First-principles data

DFT (r2SCAN) gives Ta4CaC5 in R-3m a volume of 11.9 Å³ per atom.

AM05 predicts that B2 MgY in Pm-3m has a volume of 26.7 Å³ per atom. Measurements on it find a volume of 27.37 Å³/atom (diffraction).

AM05 predicts that CdGeO3 ilmenite in R-3 has a volume of 11.6 Å³ per atom. In experiments on CdGeO3 (C2/c), the volume is 12.98 Å³/atom (diffraction).

DFT (PBEsol) predicts that hexagonal TiB2 (at 7.5 GPa) has a volume of 8.2 Å³ per atom. In the lab, TiB2 (P6/mmm) at ambient pressure shows a volume of 8.55 Å³/atom (diffraction).

r2SCAN+U+rVV10 predicts that Co(OH)3·H2O in P21 has a volume of 6.9 Å³ per atom.

DFT (r2SCAN) predicts that MgTe in Fm-3m has a volume of 26.3 Å³ per atom. As measured, MgTe (P63mc) has a volume of 33.00 Å³/atom (diffraction).

r2SCAN+U predicts that Tl2Ti2F9 in P1 has a volume of 16.6 Å³ per atom.

DFT (PBE) predicts that TlCuAc in P-6m2 has a volume of 27.7 Å³ per atom.

DFT (r2SCAN) gives LiCaCu2P2 in P-3m1 a volume of 15.3 Å³ per atom.

DFT (r2SCAN) gives VYBa2O6 in Fm-3m a volume of 14.1 Å³ per atom.

DFT (LDA) gives Sn2NiCo in P4/mmm a volume of 14.8 Å³ per atom.

AM05 predicts that B2 AlRh in Pm-3m (at 1.5 GPa) has a volume of 13.0 Å³ per atom.

DFT (r2SCAN) gives La2Ca3Ge3 in P63/mcm a volume of 30.0 Å³ per atom.

r2SCAN+rVV10 gives La2CBr2 in P-3m1 a volume of 28.2 Å³ per atom.

rev-vdW-DF2 gives C15 NaPt2 in Fd-3m a volume of 17.8 Å³ per atom. In experiments on it, the volume is 17.45 Å³/atom (diffraction).

DFT (PBE) predicts that BiTl2Li4Sb in R-3m has a volume of 22.6 Å³ per atom.